Computed values

| Formula | Symmetry | System | experiment | Method | Absolute entropy at 298.15 K [J/(mol K)] |
|---|---|---|---|---|---|
| PbFCl-type BaFCl | - | - | - | PBEsol | 106.92 |
| rutile SnO2 | P42/mnm | started as Pnnm | standard entropy = 49 J/(mol K) (298 K) | PBEsol | 56.10 |
| BeZn2S3 | P3m1 | - | - | PET-OMAD-S (machine-learned potential) | 149.52 |
| NbW2 | I4/mmm | - | - | PET-OMAD-S (machine-learned potential) | 97.44 |
| hexagonal diamond Si | P63/mmc | - | Si (Fd-3m): standard entropy = 18.83 J/(mol K) (298.15 K) | PBEsol | 19.86 |
| SrZn2N2 | P-3m1 | - | - | PBEsol | 124.25 |
| wurtzite ZnTe | - | under 3 GPa | ZnTe (zincblende, F-43m) at ambient pressure: standard entropy = 18.68 cal/(mol K) (298 K) | PBEsol | 80.40 |
| tetragonal ZrCO4 | I41/amd | - | - | LDA | 68.52 |
| rhombohedral HfTaC2 | R-3m | - | - | PBEsol | 79.28 |
| AlBAs2 | P-4m2 | - | - | PET-OMAD-S (machine-learned potential) | 92.92 |
| hcp Ru | P63/mmc | at 9 GPa | Ru (hcp, P63/mmc) at ambient pressure: standard entropy = 28.53 J/(mol K) (298 K) | PBEsol | 26.28 |
| alpha-Mg3Bi2 | P-3m1 | - | standard entropy = 191.9 J/(mol K) (298 K) | PBEsol | 209.30 |
| w-BN | P63mc | - | BN (phase not stated): standard entropy = 14.8 J/(mol K) (298 K) | PBE | 6.950 |
| rhombohedral YNaS2 | R-3m | - | - | PET-OMAD-S (machine-learned potential) | 122.76 |
| hexagonal Ag2O | - | - | Ag2O (Pn-3m): standard entropy = 121.3 J/(mol K) (298.15 K, evaluated compilation) | PET-OMAD-S (machine-learned potential) | 105.06 |
| tetragonal LiKS | P4/nmm | - | - | PBEsol | 86.82 |